Computed values

Task: estimate the r²SCAN result for FeCo2Ni5 in P2/m.
Answer: average DOS within approximately ±0.4 eV of the Fermi level 0.900 states/eV per atom, spin polarization ratio near the Fermi energy -69.43 %, highest Γ-point phonon frequency of the simulation cell 286.4 cm-1, maximum site-projected spin moment 3.038 μ_B and mixing energy relative to Co3Ni5 and Fe3Ni5 in the P2/m structure -0.756 meV per atom

Q: What does r²SCAN give for AlTa2W8 in C2/m?
A: The average DOS within approximately ±0.4 eV of the Fermi level is 0.556 states/eV per atom, the arithmetic mean of the Voigt and Reuss shear moduli is 111.4 GPa, the VRH Young's modulus is 293.7 GPa, the Poisson's ratio (Hill) is 0.318, the vL (polycrystal) is 4.905 km/s and the polycrystalline shear wave velocity is 2.532 km/s.

Q: What does optB86b-vdW give for Ti6Nb4CoPd in I4/mmm?
A: The average DOS within approximately ±0.4 eV of the Fermi level is 1.264 states/eV per atom.

Q: What does HISS give for Zn substituting for Mg (5-fold site) in Mg5Si3 in I4/mcm (1 in 40) (remark: doubtful: the cells may differ in a second way, such as a distortion that only some of them made, so their differences needn't come from the stated change)?
A: The average DOS within approximately ±0.4 eV of the Fermi level is 0.250 states/eV per atom.

Q: What does GGA-PBEsol give for a neutral nickel-site vacancy (next to 8 Al) in IrNi3CuAl5 in P4mm (40-atom cell)?
A: The average DOS within approximately ±0.4 eV of the Fermi level is 0.321 states/eV per atom.

Task: estimate the r²SCAN+rVV10 result for Pt substituting for Pd in B2 PdAl in Pm-3m (1 in 16).
Answer: average DOS within approximately ±0.4 eV of the Fermi level 0.321 states/eV per atom

Task: estimate the r²SCAN+D3(BJ) result for VSeS in R-3m (on the lattice of TaSeS).
Answer: average DOS within approximately ±0.4 eV of the Fermi level 0.593 states/eV per atom, spin polarization ratio near the Fermi energy 86.60 % and maximum site-projected spin moment 1.317 μ_B

Q: What does r²SCAN+SOC give for Sc6SbAs2Se3 in C2/m?
A: The average DOS within approximately ±0.4 eV of the Fermi level is 0.439 states/eV per atom.

Q: What does GGA-PBEsol give for B19 TiNi (remark: doubtful: it relaxed to a cell whose proportions differ from the given one's by over 8%)?
A: The average DOS within approximately ±0.4 eV of the Fermi level is 1.077 states/eV per atom, the ħω_p (directional average) is 4.606 eV and the orientationally averaged ρλ figure of merit is 7.491 10⁻¹⁶ Ω m².

Task: estimate the GGA-PBEsol result for Ti2Al3Ir3 in R-3m.
Answer: average DOS within approximately ±0.4 eV of the Fermi level 0.469 states/eV per atom, arithmetic mean of the Voigt and Reuss shear moduli 113.1 GPa, VRH Young's modulus 283.2 GPa, elastic modulus C11 376.3 GPa, elastic modulus C12 103.8 GPa and elastic modulus C13 96.36 GPa

Q: What does HSE give for Ta2Nb6Co in Immm?
A: The average DOS within approximately ±0.4 eV of the Fermi level is 0.751 states/eV per atom and the mixing energy relative to Ta8Co and Nb8Co in the I4/mmm structure is 10.58 meV per atom.

Q: What does HSE give for a mercury-for-aluminum substitution (next to 8 Al and 4 Nb) in Ti2TaNbAl12 in P4/mmm (8.33% Hg)?
A: The average DOS within approximately ±0.4 eV of the Fermi level is 0.314 states/eV per atom.

Task: estimate the r²SCAN+D3(BJ) result for TaMo3S7Te in P3m1 (+4.5% shear strain between [11-20] and [1-100]).
Answer: average DOS within approximately ±0.4 eV of the Fermi level 0.220 states/eV per atom, energy relative to the unstrained structure 9.405 meV per atom and shear stress 3.492 GPa

Q: What does HSE give for In6GaNAs6 in R3m?
A: The average DOS within approximately ±0.4 eV of the Fermi level is 0.062 states/eV per atom.

Q: What does r²SCAN give for PtCu5Al6 in Cmmm?
A: The average DOS within approximately ±0.4 eV of the Fermi level is 0.207 states/eV per atom.

Task: estimate the r²SCAN+rVV10 result for L10 PtFe in P4/mmm (+1.6% biaxial strain in the (001) plane, other dimensions held) (remark: not the ground state).
Answer: average DOS within approximately ±0.4 eV of the Fermi level 0.875 states/eV per atom, maximum site-projected spin moment 3.362 μ_B, energy relative to the unstrained structure 9.892 meV per atom and mean in-plane stress (negative in compression) 6.989 GPa
As measured, PtFe (P4/mmm) has an ordered moment of 2.8 μB (for Fe, by neutron diffraction, on a bulk sample).